DFT results

| Crystal | Symmetry | System | Functional | Remark | Result | experimental value |
|---|---|---|---|---|---|---|
| CdCu2SiSe3Te | Cm, No. 8 | pressurized to 0.5 GPa | DFT-HSE06 | - | atomic volume 23.9 Å³ per atom | - |
| MnCuAs | P4/nmm, No. 129 | (001)-plane biaxial strain: -1% | DFT-r2SCAN | not the ground state; doubtful: it relaxed to a cell whose proportions differ from the given one's by over 8% | D(E) averaged from about 0.2 eV below to about 0.2 eV above E_F 0.398 states/eV per atom; spin polarisation near the Fermi level -21.28 %; maximum site-projected spin moment 4.168 Bohr magnetons; strain energy 1.310 meV per atom; avg. in-plane stress (+ = tension) -1.204 GPa | MnCuAs (tetragonal Cu2Sb type, P4/nmm): ordered moment = 3.6 μB (film, for Mn, 300 K, neutron diffraction) |
| PtIr2Mg6 | P-3m1, No. 164 | Mössbauer signal from 193Ir nuclei | DFT-r2SCAN | - | Ir isomer shift relative to Ir metal 0.31 mm/s | - |
| InCu2Ge | P21/m, No. 11 | - | DFT-r2SCAN | - | enthalpy of formation 0.04 eV atom⁻¹ | - |
| CuMnAs(001)/ScAl3(100) | - | - | r²SCAN+rVV10 | - | interface separation energy 3.39 J m⁻²; shortest film–substrate distance 2.43 angstrom; work function difference (film minus the substrate) 0.569 eV | - |
| ML TiS3/Mo(110) interface | - | - | r²SCAN+rVV10 with HSE06 band edges | the sheet didn't stay whole; this method failed a lab check: a barrier's change between two contacts, against spectra | φ_Bn -0.074 eV; φ_Bp 1.189 eV | - |
| RhRuMgCe | Pmmm, No. 47 | - | DFT-r2SCAN | - | plasma frequency 4.80 eV; v_F,rms 5.75 ×10⁵ m/s; ρλ 12.9 ×10⁻¹⁶ Ω m²; minimum plasma frequency 4.36 eV; maximum plasma frequency 5.01 eV; product of resistivity and electron mean free path along the most favourable axis 12.0 ×10⁻¹⁶ Ω m² | - |
| glassy As0.33Se0.67 | - | - | r²SCAN+rVV10 | a learned potential made the glass; this method failed its lab check; its conductivities tend to be low | k_AF (T = 300 K) 0.154 W m-1 K-1; 300 K thermal diffusivity 0.114 mm²/s | - |
| L12 Co3Ta | Pm-3m, No. 221 | (111)-plane biaxial strain: +2.4% | HISS+SOC | - | minimum optical phonon frequency ω_min at the Γ point (imaginary modes negative) 166.1 cm-1 | - |
| Pd2CeGe | Pnma, No. 62 | - | DFT-r2SCAN | - | minimum Pd–Ge interatomic distance 2.55 angstrom; minimum Ce–Pd interatomic distance 3.05 angstrom | - |
| Na5MnO4 | Pmn21 | - | r²SCAN+U | - | magnetic moment 0.00 μ_B/atom | - |
| CsAuPuS3 | Cmcm | - | r²SCAN+rVV10 | - | hole effective mass along the c axis 0.72 mₑ; a-axis hole effective mass 3.0 mₑ | - |
| GaBrI2 | C2/m | at 1.5 GPa | rVV10 | without LO-TO splitting | highest Γ-point phonon frequency 267 cm-1 | - |
| CaNiGe | P4/nmm | - | DFT-r2SCAN | - | interband ε_2 averaged over 800–2500 nm 17 | - |
| Ta2Ni4O9 | P-3c1, No. 165 | - | DFT-HSE06 | - | maximum absolute local magnetic moment on Ni (atomic-sphere integration) 1.72 Bohr magnetons | - |
| Al3CuIr2Hf3 | P-62m, No. 189 | - | DFT-r2SCAN | - | principal EFG component V_zz at the Cu site 3.92 ×10²¹ V/m²; quadrupole asymmetry parameter for copper 0.00 | - |
| LiZrIrPb | F-43m | - | DFT-HSE06 | doubtful: it includes the strain energy of another functional's geometry | enthalpy of formation -0.69 eV atom⁻¹ | - |
| CdAg2SiTe2Se2 | Fmm2, No. 42 | temperature: 300 K | r²SCAN+rVV10 | - | percentage ratio of third-order to harmonic forces under classical thermal sampling 23; 4ph percentage of the scattering rate of heat-carrying modes 31; percentage contribution of tunneling to thermal conductivity 26 | - |
| HgZnSeTe | P3m1, No. 156 | (001)-plane biaxial strain: +3% | DFT-r2SCAN | - | minimum optical phonon frequency ω_min at the Γ point (imaginary modes negative) 21.00 cm-1 | - |
| Bi2SrF8 | C2/m, No. 12 | - | r²SCAN shifted to the HSE06 gap | - | long-wavelength refractive index 1.73; ion-clamped dielectric constant 3.01; n at 589 nm 1.76; Δn(λ → ∞) 0.033; birefringence at 589 nm 0.032; constringence 44 | - |
| AlIn2MgSr | I-4m2, No. 119 | - | DFT-r2SCAN | - | average volume of strontium atoms by Bader partitioning 21.5 Å³; average volume of magnesium atoms by Bader partitioning 8.1 Å³; average volume of indium atoms by Bader partitioning 39.5 Å³; average volume of aluminum atoms by Bader partitioning 22.8 Å³ | - |
| Ni3ScB2 | Imma, No. 74 | - | isotropic Eliashberg theory in r²SCAN | - | T_c (iso. Eliashberg, r2SCAN) 0.0 K | - |
| Ba4HfAs4 | P42/nmc | - | r²SCAN+rVV10 | - | modulus of rigidity (G) 17.1 GPa; elastic modulus (E) 45.0 GPa; transverse contraction ratio 0.31; D_calc 5.42 g/cm³; bulk modulus 40.4 GPa; elastic anisotropy index Aᵁ 0.48 | - |
| KPH2S4 | I222, No. 23 | - | DFT-r2SCAN | - | energy above the ground-state hull 57 meV per atom; crystal binding energy relative to isolated atoms 3.09 eV atom⁻¹; D_calc 2.06 g/cm³ | - |
| In5AgCa6 | P2/m, No. 10 | - | DFT-r2SCAN | - | elastic stiffness constant C11 77.2 GPa; elastic stiffness constant C12 31.9 GPa; elastic stiffness constant C13 6.3 GPa; elastic stiffness constant C22 53.4 GPa; elastic stiffness constant C23 30.0 GPa; elastic stiffness constant C33 78.6 GPa | - |
| ZnBa2Ge | P21/m, No. 11 | - | DFT-r2SCAN | - | plasma frequency 0.86 eV; v_F,rms 2.14 ×10⁵ m/s; ρλ 157 ×10⁻¹⁶ Ω m²; minimum plasma frequency 0.70 eV; maximum plasma frequency 1.08 eV; product of resistivity and electron mean free path along the most favourable axis 113 ×10⁻¹⁶ Ω m² | - |
| Pb2Sn2SSe3 | P3m1, No. 156 | - | MACE-MPA-0 (machine-learned potential) | - | atomic volume 34.9 Å³ per atom | - |
| Am3NaI8 | R-3m, No. 166 | - | r²SCAN+rVV10 | - | mean atoms-in-molecules (AIM) charge on Na 0.86 e; mean atoms-in-molecules (AIM) charge on Am 1.53 e; mean atoms-in-molecules (AIM) charge on I -0.68 e | - |
| HgLi3Na3Br8 | R-3m, No. 166 | - | r²SCAN+rVV10 | - | enthalpy of formation -1.51 eV atom⁻¹ | - |
| Co3PtB2 | Fmm2, No. 42 | - | PET-OMat-S (machine-learned potential) | - | bulk modulus K 251 GPa | - |
| tetragonal YOF | P4/nmm, No. 129 | N(O) | DD-RSH-CAM | - | (3+/2+) thermodynamic transition level above the valence band edge 2.68 eV; (3+/2+) thermodynamic transition level below the conduction band edge 5.73 eV; (0/-) thermodynamic transition level above the valence band edge 3.63 eV; (0/-) thermodynamic transition level below the conduction band edge 4.78 eV | - |
| ZrGeTeSe3 | Cmc21, No. 36 | - | r²SCAN+rVV10 | - | modulus of rigidity (G) 17.4 GPa; elastic modulus (E) 43.1 GPa; transverse contraction ratio 0.24; D_calc 5.42 g/cm³; bulk modulus 22.8 GPa; elastic anisotropy index Aᵁ 1.9 | - |